FeO4Sb (I41md); HSE06; computed Eg (direct) 3.06 eV
AuHf2 (I4/mmm), (001) biaxial strain, ε∥ = +2.4%, ε⊥ = 0; LDA; DOS within ~0.2 eV of EF 0.401 states/eV per atom; Fermi velocity averaged over the Fermi surface 4.438 10⁵ m/s
AsORh (P213), element: As; PBE; principal component of the electric field gradient at the arsenic nucleus 23.28 10²¹ V/m²; EFG asymmetry parameter η at As 0.00; ⁷⁵As quadrupole coupling constant 175.05 MHz; ν_NQR(⁷⁵As) 87.52 MHz
WC-type NNb, (11-20) biaxial strain, ε = -2%; PBEsol (remark: without LO-TO splitting); highest optical phonon frequency at Γ 590 cm⁻¹
rock-salt ZrC (Fm-3m), at 16 GPa; PBE; cell volume per atom 12.2 A^3/atom [measured: ZrC (Fm-3m) at ambient pressure: volume = 12.98 Å³/atom (298 K, diffraction)]
K2S (Fm-3m), at 6 GPa; HSE06@PBE; computed VBM–CBM gap 3.93 eV
Pt (Fm-3m), uniaxially strained by -2.4% along [110]; PET-OMat-S (machine-learned potential); cell volume per atom 15.5 A^3/atom [measured: unstrained Pt (Fm-3m): volume = 15.09 Å³/atom (diffraction)]
CsGdTe3Zn (Cmcm); r²SCAN+rVV10; volumetric mass density 5.68 g cm⁻³; energy relative to competing phases -20 meV per atom; energy of cohesion 3.67 eV per atom [measured: density = 5.679 g/cm³ (orthorhombic, 153 K, calculated from X-ray cell)]